Computed values

When BaGa2GeSe6 (space group P1, triclinic) is calculated with GW (G0W0@r2SCAN), the calculated direct band gap is 3.25 eV, the Z(VBM) is 0.77, the quasiparticle renormalization factor Z at the CBM is 0.79, the bandgap calculated with spin–orbit coupling (SOC) is 3.11 eV and the calculated spin-orbit-corrected direct band-gap energy is 3.18 eV. When BaGa2GeSe6 (R3) is measured, the band gap is 2.81 eV. When BaGa2GeSe6 (alloy, R3) is measured, the band gap is 2.22 eV.
When NaAlVO4F (space group C2/c, monoclinic) is calculated with DFT-HSE06, the calculated direct band gap is 4.96 eV.
When BiNbO4 (space group Cmcm, orthorhombic) is calculated with r2SCAN+rVV10, the calculated direct band gap is 2.48 eV. As measured, BiNbO4 (P-1) has an optical gap of 3.36 eV (at an unstated temperature, by diffuse reflectance, on a polycrystal).
When Pr4NdN5 (space group I4, tetragonal) is calculated with DFT-r2SCAN (remark: 4f levels left out), the calculated direct band gap is 0.18 eV.
We ran DFT-HSE06 on LiAt·H2O (space group Pmma) and found that its calculated direct band gap is 3.75 eV, its bandgap calculated with spin–orbit coupling (SOC) is 2.85 eV and its calculated spin-orbit-corrected direct band-gap energy is 2.94 eV.
We ran r2SCAN+U on Cs2UBr5Cl (space group I4mm, tetragonal) and found that its calculated direct band gap is 1.83 eV and its bandgap calculated with spin–orbit coupling (SOC) is 1.60 eV.
We ran DFT-HSE06 on CrPTe (space group P213) and found that its calculated direct band gap is 1.68 eV and its bandgap calculated with spin–orbit coupling (SOC) is 1.24 eV.
When Li2Ca3Cl8 (space group Cmce, orthorhombic) is calculated with DFT-HSE06, the calculated direct band gap is 6.94 eV and the bandgap calculated with spin–orbit coupling (SOC) is 6.94 eV.
When MgZnGa2S5 (space group Pm, monoclinic) is calculated with DFT-HSE06, the calculated direct band gap is 1.95 eV, the mass per unit volume is 3.27 g/cm³ and the decomposition energy (negative if stable) is 39 meV per atom.
We ran DFT-HSE06 on Na2(BF4)F (space group I41/amd, tetragonal) and found that its calculated direct band gap is 8.66 eV and its bandgap calculated with spin–orbit coupling (SOC) is 8.65 eV.
When CaSb4O4(SO4)2(OH)2·2H2O (space group C2/c) is calculated with DFT-HSE06, the calculated direct band gap is 4.94 eV, the bandgap calculated with spin–orbit coupling (SOC) is 4.90 eV and the calculated spin-orbit-corrected direct band-gap energy is 4.90 eV.
When LiCeOTe (space group P4/nmm, tetragonal) is calculated with DFT-HSE06, the calculated direct band gap is 3.02 eV.
We ran DFT-HSE06 on Rb2TiCl5F (space group I4mm) and found that its calculated direct band gap is 3.46 eV and its bandgap calculated with spin–orbit coupling (SOC) is 3.39 eV.
We ran DFT-HSE06 on C26H34N4 (space group P-1, triclinic) and found that its calculated direct band gap is 2.32 eV and its bandgap calculated with spin–orbit coupling (SOC) is 2.32 eV.
We ran DFT-HSE06 on Bi2ZnFeO6 (space group P4mm, tetragonal) and found that its calculated direct band gap is 0.18 eV.
When C14H15ClN2O2S (space group P-1, triclinic) is calculated with DFT-HSE06, the calculated direct band gap is 3.86 eV and the bandgap calculated with spin–orbit coupling (SOC) is 3.78 eV.
We ran DFT-HSE06 on La5V2O12 (space group C2/m, monoclinic) and found that its calculated direct band gap is 1.72 eV, its mass per unit volume is 5.87 g/cm³ and its decomposition energy (negative if stable) is 66 meV per atom.
We ran DFT-r2SCAN on AgPdNbO4 (space group Pca21) and found that its calculated direct band gap is 0.56 eV.
When Ba2CeNiO5 (space group Cmc21) is calculated with DFT-HSE06, the calculated direct band gap is 3.03 eV.
We ran DFT-HSE06 on Cs2RbSmF6 (space group P21/c, monoclinic) (remark: 4f levels left out) and found that its calculated direct band gap is 8.41 eV.
We ran r2SCAN+rVV10 on Na5BiSe4 (space group Immm, orthorhombic) and found that its calculated direct band gap is 1.80 eV and its bandgap calculated with spin–orbit coupling (SOC) is 1.26 eV.
When Cu2HfTe2S (space group C2/m, monoclinic) is calculated with DFT-HSE06, the calculated direct band gap is 1.19 eV, the bandgap calculated with spin–orbit coupling (SOC) is 0.88 eV and the calculated spin-orbit-corrected direct band-gap energy is 1.13 eV.
We ran DFT-HSE06 on C12H8Cl2N2O2Os (space group Pc) and found that its calculated direct band gap is 3.07 eV, its bandgap calculated with spin–orbit coupling (SOC) is 2.94 eV and its calculated spin-orbit-corrected direct band-gap energy is 2.98 eV.
We ran r2SCAN+rVV10 on C13H19F2NO5 (space group P-1, triclinic) and found that its calculated direct band gap is 3.40 eV.
We ran DFT-HSE06 on LiCa4AgAs2Se2 (space group Pmmn, orthorhombic) and found that its calculated direct band gap is 1.47 eV, its bandgap calculated with spin–orbit coupling (SOC) is 1.34 eV, its mass per unit volume is 4.09 g/cm³ and its decomposition energy (negative if stable) is 40 meV per atom.
We ran DFT-HSE06 on Ca2MnO3 (space group Immm, orthorhombic) and found that its calculated direct band gap is 4.31 eV.
We ran GW (G0W0@r2SCAN) on KPrS2 (space group R-3m, rhombohedral) (remark: 4f levels left out) and found that its calculated direct band gap is 4.37 eV, its Z(VBM) is 0.77 and its quasiparticle renormalization factor Z at the CBM is 0.81.
When Na2TbDyTe4 (space group P2/m, monoclinic) is calculated with DFT-HSE06 (remark: 4f levels left out), the calculated direct band gap is 1.75 eV, the bandgap calculated with spin–orbit coupling (SOC) is 1.45 eV and the calculated spin-orbit-corrected direct band-gap energy is 1.45 eV.
When VO(AsO4) (space group P21/c) is calculated with GW (G0W0@r2SCAN), the calculated direct band gap is 4.41 eV, the Z(VBM) is 0.73, the quasiparticle renormalization factor Z at the CBM is 0.72, the bandgap calculated with spin–orbit coupling (SOC) is 4.39 eV and the calculated spin-orbit-corrected direct band-gap energy is 4.41 eV.
When Cs2CaMgP2 (space group P-4m2, tetragonal) is calculated with r2SCAN+rVV10, the calculated direct band gap is 1.89 eV.
We ran r2SCAN+rVV10 on Dion–Jacobson layered perovskite CsLaNb2O7 and found that its calculated direct band gap is 2.32 eV.
We ran DFT-r2SCAN on KLiBeF4 (space group P63) and found that its calculated direct band gap is 7.88 eV.